Calculated properties

Crystal  Space group  System  Method  Result  experiment
skutterudite SrOs4Sb12  -  -  r2SCAN meta-GGA  number of 5d electrons per osmium atom in filled states 7.4; osmium 5d band centre (filled states only, Fermi level at zero) -1.88 eV; number of 5s electrons per antimony atom in filled states 1.7; antimony 5s band centre (filled states only, Fermi level at zero) -9.04 eV; number of 5p electrons per antimony atom in filled states 3.3; antimony 5p band centre (filled states only, Fermi level at zero) -2.80 eV  -
Mo2CrB2  Immm  -  r2SCAN meta-GGA  average partial charge on molybdenum by Bader partitioning 0.67 e; average partial charge on chromium by Bader partitioning 0.53 e; average partial charge on boron by Bader partitioning -0.94 e  -
C6H20CoN2O12  P-1  -  r2SCAN+U+rVV10  net magnetic moment μ 0.07 μB/atom  -
Ba3Sc4O9  R-3m  -  r2SCAN meta-GGA  energy above hull (E_hull) 0.0 meV per atom; cohesive energy 6.51 eV atom⁻¹; density 5.30 g/cm³  -
orthorhombic perovskite NdScO3  -  -  BLYP  unit cell dimension a 5.892 Å; lattice constant b 8.165 Å; c-axis lattice parameter 5.657 Å  a = 5.776, b = 8.003, c = 5.576 Å (orthorhombic perovskite, Pnma setting, powder X-ray diffraction, on the paper's own axes)
β-Li2BeSiO4  -  -  r2SCAN meta-GGA  max. EO coefficient r_ij 1.30 pm/V; largest product of the cubed refractive index and the Pockels coefficient 5.75 pm/V; largest electro-optic n³r normalised to the permittivity along the field 0.87 pm/V  -
KSb2(PO4)(SO4)2  P-1  -  r2SCAN meta-GGA  energy above hull (E_hull) 0.0 meV per atom; cohesive energy 4.50 eV atom⁻¹; density 3.68 g/cm³; SOC-corrected formation energy -1.751 eV atom⁻¹  -
Cd2SiS4  I-42m  +1% uniaxial strain along [100]  r2SCAN meta-GGA  lowest optical phonon frequency at Γ (imaginary shown as negative) 62.70 cm⁻¹; mean electronic dielectric constant ε_∞ 4.849; mean long-wavelength refractive index 2.202  -
Ti3GaN  Cmcm  -  r2SCAN meta-GGA  electrical resistivity at 300 K 30.0 micro-ohm cm  -
LaPt3As  P4/nmm  -  HSE06 hybrid DFT  computed E_g (with SOC) 0.00 eV  -
La2PtSn3  Pmm2  -  r2SCAN meta-GGA  real part ε_1 of the complex permittivity for 633 nm light 1.2; imaginary dielectric function ε_2(633 nm) 20  -
Co5Pt2PdNi2  P4/mmm  -  MACE-MPA-0 (machine-learned potential)  isotropic shear modulus μ (Hill approximation) 102.1 GPa; Hill-averaged Young's modulus 263.5 GPa; stiffness matrix element C11 374.6 GPa; stiffness matrix element C12 83.09 GPa; stiffness matrix element C13 169.1 GPa; stiffness matrix element C33 293.8 GPa  -
La(OH)2F  P21/m  -  r2SCAN meta-GGA  effective mass of electrons 0.75 m_0  -
AgRh2Ir3Sb4Se8  P-3  -  a learned potential, on a structure that the potential relaxed and DFT didn't  V_MLIP (MLIP-relaxed geometry, not DFT-relaxed) 19.67 Å3/atom; MLFF formation energy E_form of the MLFF-optimised structure without DFT re-optimisation -0.465 eV atom⁻¹; energy relative to competing phases from a machine-learning potential, on a geometry optimized with the potential but not with DFT 51 meV per atom  -
Mg4UON4  I4/m  -  r2SCAN meta-GGA  net magnetic moment μ 0.00 μB/atom  -
TaAl7  Fm-3m  -  r2SCAN meta-GGA  V/N 16.0 Å3/atom  -
Pd2In3  P-3m1  -  r2SCAN meta-GGA  unit cell dimension a 4.555 Å; c-axis lattice parameter 5.581 Å  a = 4.535, c = 5.512 Å (D5_13)
TaWNi6  Pmm2  -  r2SCAN meta-GGA  optical absorption per unit volume of a small spherical particle in water between 400 and 700 nm 7.9 μm²/μm³; optical absorption per unit volume of a small spherical particle in water between 700 and 1350 nm 3.1 μm²/μm³  -
CdCu2ZnO4  P-42m  -  PBEsol+SOC  computed bandgap energy 0.00 eV  -
Zn2TeSe  I-42d  -  r2SCAN+rVV10  computed bandgap energy 1.77 eV  ZnSe0.5Te0.5 (alloy, F-43m): band gap 2.3 eV
SrPd4Pt  Cmmm  -  r2SCAN meta-GGA  V_zz at the Sr nucleus 4.95 ×10²¹ V/m²; Sr-site field-gradient asymmetry parameter 0.07; absolute value of eQV_zz/h at the strontium nucleus 36.5 MHz; highest Sr NQR frequency 6.08 MHz  -
YMo6Se8  R-3  neutral Y interstitial, 30-atom cell, from the pure elements  r2SCAN+rVV10  E_f -0.77 eV  -
Cu4Mo5O17 (1-10)  P-1  O-terminated, with Cu, O and 2 O beneath  r2SCAN meta-GGA  surface formation energy 0.40 J/m2  -
KRb3Pt2H4  P-4m2  -0.8% uniaxial strain parallel to [100]  DFT (PBEsol)  computed E_g (direct) 1.831 eV  -